Computed values

cubic SnBaO3 (space group #221) was studied in PET-OMAD-S (machine-learned potential), where its longitudinal acoustic velocity (polycrystalline average) equals 6.149 km s⁻¹, its polycrystalline transverse sound velocity equals 3.627 km s⁻¹ and its θD from the mean sound velocity equals 495.9 K. In experiments on it, the longitudinal speed of sound is 6.373 km/s (polycrystal, 95% dense, ultrasonic pulse-echo), the transverse speed of sound is 3814 m/s (ceramic, 95% dense, ultrasonic pulse-echo) and the Debye temperature is 522 K (cubic, ceramic, from elastic constants, about 95% dense, ultrasonic pulse-echo). Within r2SCAN meta-GGA, the barium strontium sulfide BaSr3S4 (space group #221) is found to have a longitudinal acoustic velocity (polycrystalline average) of 4.989 km s⁻¹, a polycrystalline transverse sound velocity of 2.931 km s⁻¹ and a θD from the mean sound velocity of 314.1 K. rock-salt PbS (at 3 GPa) was studied in DFT-LDA, where its longitudinal acoustic velocity (polycrystalline average) equals 3.920 km s⁻¹, its polycrystalline transverse sound velocity equals 2.117 km s⁻¹ and its θD from the mean sound velocity equals 244.5 K. In experiments on PbS (Fm-3m) at ambient pressure, the transverse speed of sound is 2.049 km/s (295 K, Voigt-Reuss-Hill average of measured elastic constants). In experiments on PbS (cubic NaCl, Fm-3m) at ambient pressure, the Debye temperature is 225 K (calorimetric, three-dimensional Debye fit, 50 K to room temperature). In experiments on PbS (galena, Fm-3m) at ambient pressure, the longitudinal speed of sound is 3.77 km/s. Within PET-OMAD-S (machine-learned potential), Al3BAs4 (space group #215) is found to have a longitudinal acoustic velocity (polycrystalline average) of 5.801 km s⁻¹, a polycrystalline transverse sound velocity of 3.263 km s⁻¹ and a θD from the mean sound velocity of 395.6 K.